Simulation summary

Within Boltzmann equation in r2SCAN, CuLuO<sub>2</sub> (R-3m, No. 166) is found to have an off-diagonal share of the lattice thermal conductivity at room temperature from r2SCAN Boltzmann transport of 0.47 %, a κ<sub>L</sub>,max/κ<sub>L</sub>,min (r2SCAN, 300 K) of 1.18, a lattice thermal conductivity along the least conductive direction at room temperature (r2SCAN) of 18.57 W m-1 K-1, a r2SCAN average phonon linewidth-to-frequency ratio at room temperature of 1.5 % and a directionally averaged lattice thermal conductivity κ<sub>L</sub> at room temperature from the r2SCAN phonon BTE of 19.66 W m-1 K-1.
Within Boltzmann equation in r2SCAN, MgO<sub>2</sub>Sr (Pnma, No. 62) is found to have an off-diagonal share of the lattice thermal conductivity at room temperature from r2SCAN Boltzmann transport of 5.79 %, a lattice thermal conductivity anisotropy ratio κ<sub>max</sub>/κ<sub>min</sub> at room temperature (BTE, r2SCAN) of 2.00, a lowest directional κ<sub>L</sub> at room temperature (r2SCAN, phonon BTE) of 4.66 W m-1 K-1, an average phonon linewidth-to-frequency ratio at room temperature from the Boltzmann transport equation with r2SCAN of 1.84 %, a directionally averaged lattice thermal conductivity κ<sub>L</sub> at room temperature from the r2SCAN phonon BTE of 6.93 W m-1 K-1 and a r²SCAN κ<sub>l</sub>,avg at room temperature and grain size d = 20 nm of 3.7 W m-1 K-1.
LiNa<sub>3</sub>O<sub>5</sub>W (P-1, No. 2) was studied in Boltzmann equation in r2SCAN, where its off-diagonal share of the lattice thermal conductivity at room temperature from r2SCAN Boltzmann transport equals 18.26 %, its κ<sub>L</sub>,max/κ<sub>L</sub>,min (r2SCAN, 300 K) equals 1.48, its lattice thermal conductivity along the least conductive direction at room temperature (r2SCAN) equals 2.01 W m-1 K-1, its r2SCAN average phonon linewidth-to-frequency ratio at room temperature equals 3.6 % and its directionally averaged lattice thermal conductivity κ<sub>L</sub> at room temperature from the r2SCAN phonon BTE equals 2.54 W m-1 K-1.
Within Boltzmann equation in r2SCAN, TiSn2O4 (P42/mbc) is found to have an off-diagonal share of the lattice thermal conductivity at room temperature from r2SCAN Boltzmann transport of 16.90 %, a lattice thermal conductivity anisotropy ratio κ<sub>max</sub>/κ<sub>min</sub> at room temperature (BTE, r2SCAN) of 2.68, a lowest directional κ<sub>L</sub> at room temperature (r2SCAN, phonon BTE) of 2.14 W m-1 K-1, an average phonon linewidth-to-frequency ratio at room temperature from the Boltzmann transport equation with r2SCAN of 5.66 % and an average lattice thermal conductivity at room temperature (r2SCAN) of 3.34 W m-1 K-1.
Within Boltzmann equation in r2SCAN, Mo<sub>10</sub>PbRe<sub>2</sub>S<sub>10</sub>Se<sub>6</sub>Th (P-1, No. 2) is found to have an off-diagonal share of the lattice thermal conductivity at room temperature from r2SCAN Boltzmann transport of 13.11 %, a lattice thermal conductivity anisotropy ratio κ<sub>max</sub>/κ<sub>min</sub> at room temperature (BTE, r2SCAN) of 1.64, a lowest directional κ<sub>L</sub> at room temperature (r2SCAN, phonon BTE) of 0.76 W m-1 K-1, a r2SCAN average phonon linewidth-to-frequency ratio at room temperature of 1.4 % and an average lattice thermal conductivity at room temperature (r2SCAN) of 1.02 W m-1 K-1.
Within Boltzmann equation in r2SCAN, orthorhombic SrSnO3 (Pnma) is found to have an off-diagonal share of the lattice thermal conductivity at room temperature from r2SCAN Boltzmann transport of 9.37 %, a lattice thermal conductivity anisotropy ratio κ<sub>max</sub>/κ<sub>min</sub> at room temperature (BTE, r2SCAN) of 1.04, a lattice thermal conductivity along the least conductive direction at room temperature (r2SCAN) of 4.84 W m-1 K-1, an average phonon linewidth-to-frequency ratio at room temperature from the Boltzmann transport equation with r2SCAN of 2.64 % and a directionally averaged lattice thermal conductivity κ<sub>L</sub> at room temperature from the r2SCAN phonon BTE of 4.96 W m-1 K-1. Experiment gives it a thermal conductivity of 4.5 W/(m K) (polycrystal, 295 K).
chalcopyrite cadmium germanium phosphide (I-42d, No. 122) was studied in Boltzmann equation in r2SCAN, where its off-diagonal share of the lattice thermal conductivity at room temperature from r2SCAN Boltzmann transport equals 0.96 %, its lattice thermal conductivity anisotropy ratio κ<sub>max</sub>/κ<sub>min</sub> at room temperature (BTE, r2SCAN) equals 1.00, its lowest directional κ<sub>L</sub> at room temperature (r2SCAN, phonon BTE) equals 14.02 W m-1 K-1, its average phonon linewidth-to-frequency ratio at room temperature from the Boltzmann transport equation with r2SCAN equals 0.68 % and its average lattice thermal conductivity at room temperature (r2SCAN) equals 14.1 W m-1 K-1. Experiment gives it a thermal conductivity of 11 W/(m K) (298 K).
Within Boltzmann equation in r2SCAN+rVV10, In<sub>4</sub>Sb<sub>2</sub>SeSn (I-42m, No. 121) is found to have an off-diagonal share of the lattice thermal conductivity at room temperature from r2SCAN Boltzmann transport of 1.69 % and an average phonon linewidth-to-frequency ratio at room temperature from the Boltzmann transport equation with r2SCAN of 1.59 %.
Within Boltzmann equation in r2SCAN+rVV10, ordered Cd<sub>0.8</sub>Zn<sub>0.2</sub>Te (R3m, No. 160) is found to have an off-diagonal share of the lattice thermal conductivity at room temperature from r2SCAN Boltzmann transport of 3.31 %, a lattice thermal conductivity anisotropy ratio κ<sub>max</sub>/κ<sub>min</sub> at room temperature (BTE, r2SCAN) of 1.06, a lowest directional κ<sub>L</sub> at room temperature (r2SCAN, phonon BTE) of 3.57 W m-1 K-1, an average phonon linewidth-to-frequency ratio at room temperature from the Boltzmann transport equation with r2SCAN of 2.31 % and a directionally averaged lattice thermal conductivity κ<sub>L</sub> at room temperature from the r2SCAN phonon BTE of 3.72 W m-1 K-1.
Cu<sub>2</sub>GeSe<sub>3</sub>TeZn (Cm, No. 8) was studied in Boltzmann equation in r2SCAN, where its off-diagonal share of the lattice thermal conductivity at room temperature from r2SCAN Boltzmann transport equals 1.67 % and its r2SCAN average phonon linewidth-to-frequency ratio at room temperature equals 2.1 %.
BaBi<sub>2</sub>O<sub>4</sub> (C2/m, No. 12) was studied in Boltzmann equation in r2SCAN+rVV10, where its off-diagonal share of the lattice thermal conductivity at room temperature from r2SCAN Boltzmann transport equals 13.03 %, its lattice thermal conductivity anisotropy ratio κ<sub>max</sub>/κ<sub>min</sub> at room temperature (BTE, r2SCAN) equals 5.53, its lattice thermal conductivity along the least conductive direction at room temperature (dispersion-corrected r2SCAN) equals 0.92 W m-1 K-1, its mean fractional phonon linewidth ⟨Γ/ω⟩ at room temperature from vdW-corrected r²SCAN equals 3.7 % and its directionally averaged lattice thermal conductivity κ<sub>L</sub> at room temperature from the r2SCAN phonon BTE equals 2.44 W m-1 K-1.
Within Boltzmann equation in r2SCAN+rVV10, TlCu3In6SiTe13 (P1) is found to have an off-diagonal share of the lattice thermal conductivity at room temperature from r2SCAN Boltzmann transport of 32.00 %, a lattice thermal conductivity anisotropy ratio κ<sub>max</sub>/κ<sub>min</sub> at room temperature (BTE, r2SCAN) of 1.28, a lowest directional κ<sub>L</sub> at room temperature (r2SCAN, phonon BTE) of 0.32 W m-1 K-1, an average phonon linewidth-to-frequency ratio at room temperature from the Boltzmann transport equation with r2SCAN of 3.30 % and a r²SCAN+rVV10 κ<sub>l</sub>,avg at room temperature of 0.37 W m-1 K-1.